delafossite cuprous ferrite
functional: r2SCAN+U+rVV10
volume per atom: 11.3 Å3/atom
experiment: volume = 11.41 Å³/atom (diffraction)

GeB2Se5 in Cmc21
functional: r2SCAN+rVV10
magnetic moment per atom: 0.00 μB per atom

SnZn₄Ba₂Si₃ in P4̄m2
functional: r2SCAN meta-GGA
average Bader volume per Ba atom: 25.2 Å3
average Bader volume per Zn atom: 17.0 Å3
average Bader volume per Sn atom: 26.3 Å3
average Bader volume per Si atom: 24.2 Å3

monoclinic AlNbO4 in C2/m, O migration by the vacancy mechanism, charge: -2, path: the easiest that leads in all three directions
functional: r2SCAN on a learned potential's paths
migration energy for three-dimensional diffusion: 1.77 eV

OsSbSe in P21/c, Os vacancy
functional: r2SCAN with HSE06 band edges
remark: further charges may be stable
zero-phonon energy for electron capture at a centre of charge 0: 0.91 eV
relaxation energy for electron capture in charge state 0: 0.12 eV
avg. phonon energy (e⁻ capture at q = 0): 20 meV
lower-bound estimate of the Huang–Rhys parameter S for electron trapping in charge state 0: 5.8
configuration-coordinate crossing-point barrier for electron capture by the 0 charge state: 1.32 eV
emission peak energy for radiative electron capture in charge state 0: 0.79 eV

Y₂BaSi₃O₁₀ in P2₁/m, at 300 K
functional: r2SCAN meta-GGA
50% thermal conductivity accumulation frequency: 52 cm⁻¹
90% thermal conductivity accumulation frequency: 211 cm⁻¹

GaMoTaTi in P4mm
functional: r2SCAN meta-GGA
volume-normalized absorption cross section of a small nanosphere in water (400–700 nm): 8.8 μm²/μm³
volume-normalized absorption cross section of a small nanosphere in water (700–1350 nm): 3.4 μm²/μm³

MnAl2Te4 in I-42m
functional: r2SCAN+rVV10
mean CLTE (100 K): 4.5 10⁻⁶/K
mean CLTE (200 K): 6.8 10⁻⁶/K
mean CLTE (300 K): 7.5 10⁻⁶/K
mean CLTE (400 K): 7.7 10⁻⁶/K
mean CLTE (500 K): 7.9 10⁻⁶/K
mean CLTE (700 K): 8.0 10⁻⁶/K

AuEu₃ in Pnma
functional: r2SCAN meta-GGA
mass per unit volume: 7.89 g/cm^3

W₂Sr₃O₉ in C2/c, Sr 3d core-level photoemission, reference: strontium, in space group 225
functional: r2SCAN meta-GGA
VBM-referenced binding energy (BE): 131.34 eV
core-level ΔE_b: -2.86 eV
initial-state contribution to the binding energy shift: -4.58 eV
screening contribution to the core-level shift: 1.72 eV

FeCuCa₂O₃S(001) surface in P4/nmm, a half layer of Cu termination above S, from the bulk band edges
functional: r2SCAN meta-GGA
surface EA: 4.08 eV

CrPbSeO₆ in C2
functional: r2SCAN meta-GGA
volume per atom: 12.8 Å3/atom

RhTe₆Br₃(022̄1) surface in R3̄c, 2 Te termination above Te, from the bulk band edges
functional: HSE06 hybrid DFT
surface EA: 4.57 eV

Fm-3m Au(111) on F-43m GaP(111)B
functional: r2SCAN+rVV10
remark: this method failed a lab check: work of separation
separation work: 1.69 J m⁻²

SnZrTe in P4/nmm, conduction-band electrons
functional: r2SCAN + spin-orbit coupling
remark: The undoped crystal's own electrons and holes change the coefficient by 10 μV/K or more up to 10²¹ per cm³ at 300 K, up to 10²¹ at 600 K and up to 10²¹ at 900 K, and the second set's often at heavier doping and lower temperature too. Those values, of which some even have their sign reversed, hang on the overlap, and on giving electrons and holes the same relaxation time. r2SCAN can close a real gap. HSE06 gives these bands no gap
Seebeck coefficient at 900 K and a carrier concentration of 1e+18 cm⁻³: 24 μV K⁻¹
Seebeck coefficient at 900 K and a carrier concentration of 1e+19 cm⁻³: 24 μV K⁻¹
Seebeck coefficient at 900 K and a carrier concentration of 1e+20 cm⁻³: 20 μV K⁻¹

MnIr3 in I4/mmm
functional: PBEsol+DMFT
long-time d-shell moment in the paramagnet (maximum over sites): 2.549 μB
maximum instantaneous local moment of a d shell: 3.051 μB

HgAlBr4 in P-1
functional: DD-r2SCANH
calculated VBM–CBM gap: 4.26 eV

GaAg₆Mg₂ in P4₂/mnm
functional: r2SCAN meta-GGA
silver 4d density of states at the Fermi energy per eV per silver atom: 0.034
gallium 4s density of states at the Fermi energy per eV per gallium atom: 0.060
gallium 4p density of states at the Fermi energy per eV per gallium atom: 0.50

ordered In₀.₁₂₅Al₀.₈₇₅N in Cm, nitrogen vacancy (V_N), site 4b at 0.03 0.27 0.19
functional: DD-RSH-CAM
remark: further charges may be stable
zero-phonon energy for electron capture at a centre of charge +2: 4.32 eV
relaxation energy for electron capture in charge state +2: 0.93 eV
avg. phonon energy (e⁻ capture at q = +2): 53 meV
lower-bound estimate of the Huang–Rhys parameter S for electron trapping in charge state +2: 17.6
configuration-coordinate crossing-point barrier for electron capture by the +2 charge state: 3.07 eV
emission peak energy for radiative electron capture in charge state +2: 3.38 eV

RuKRbF₆ in P312
functional: r2SCAN meta-GGA
average Bader volume per Rb atom: 27.8 Å3
average Bader volume per K atom: 19.6 Å3
average Bader volume per Ru atom: 10.6 Å3
average Bader volume per F atom: 17.3 Å3

GaIrFeTa in F4̄3m
functional: r2SCAN meta-GGA
ΔH_f: -0.44 eV/atom

Nb3MoN4 in P-6m2, C substituting for N (next to 6 Nb), 1 in 16
functional: HSE06 hybrid DFT
mean density of states in a window of roughly ±0.4 eV centred on E_F: 0.220 states/eV per atom

diyttrium carbide(112̄0) surface in P3̄m1, 3.5 Å film
functional: r2SCAN+SOC
WF: 2.40 eV
experiment: Y2C (R-3m): work function = 2.9 eV (polycrystal, photoelectron spectroscopy)

MoCrYO₆ in P3̄1c
functional: r2SCAN+U
shear modulus of elasticity: 71.8 GPa
Young's modulus E: 188 GPa
Poisson ratio: 0.31
mass per unit volume: 5.08 g/cm^3
bulk modulus: 159 GPa
universal elastic anisotropy index: 0.48

platinum(II) sulfide in P4₂/m, sulfur vacancy (V_S), in the growth that favours it most
functional: r2SCAN with HSE06 band edges
remark: further charges may be stable
E_form (E_F at midgap): 2.84 eV

KSn2VF8 in P-1
functional: r2SCAN+U+rVV10
average Bader volume per K atom: 18.9 Å3
average Bader volume per Sn atom: 21.4 Å3
average Bader volume per V atom: 7.9 Å3
average Bader volume per F atom: 14.4 Å3

In12Sn3Bi in P4/mmm
functional: r2SCAN meta-GGA
average QTAIM charge of In: 0.07 e
average QTAIM charge of Sn: -0.18 e
average QTAIM charge of Bi: -0.28 e

cobalt(0001) surface in P6/mmm, 8.0 Å film
functional: HISS
remark: doubtful: the cells may be in different spin or electronic states, so their differences needn't come from the stated change
magnetic moment per atom: 1.93 μB per atom

silver tetracyanoborate in P4̄3m, +1.6% uniaxial strain along [001], other dimensions held
functional: DFT (PBEsol)
CBM effective mass: 2.74 m0

Ba4RuIr2O10 in Cmc21
functional: r2SCAN shifted to the HSE06 gap
refractive index extrapolated to infinite wavelength: 2.90
high-frequency dielectric constant: 8.44
real part of the complex refractive index at 589 nm: 2.28
zero-frequency electronic birefringence Δn(0): 0.400
refractive-index anisotropy at 589 nm: 0.742
E_onset (direct absorption, α = 1/μm): 1.36 eV

BiSnPd₅ in P4/mmm
functional: r2SCAN meta-GGA
Pd 4d electron count per atom (filled states): 9.4
mean energy of the filled palladium 4d states measured from the Fermi level: -3.11 eV
Sn 5s electron count per atom (filled states): 1.4
mean energy of the filled tin 5s states measured from the Fermi level: -8.17 eV
Sn 5p electron count per atom (filled states): 2.5
mean energy of the filled tin 5p states measured from the Fermi level: -4.38 eV

a-Ge₁₀Sb₅Se₆₆Te₁₉
functional: r2SCAN with HSE06's shift
remark: a learned potential made the glass
RI at 1550 nm: 3.193